Crystal & Symmetry & Method & Hydrostatic pressure coefficient of the energy gap [meV/GPa] & Calculated dE_g/d ln V [eV] & Calculated slope of the minimum direct gap vs. ln(V/V0) [eV] & B [GPa] & experiment \\
\hline
chalcopyrite MgSiN2 & I-42d & DFT-r2SCAN & 6.8 & -1.27 & -0.01 & 187 & MgSiN2 (Pna21): bulk modulus 184 GPa (powder) \\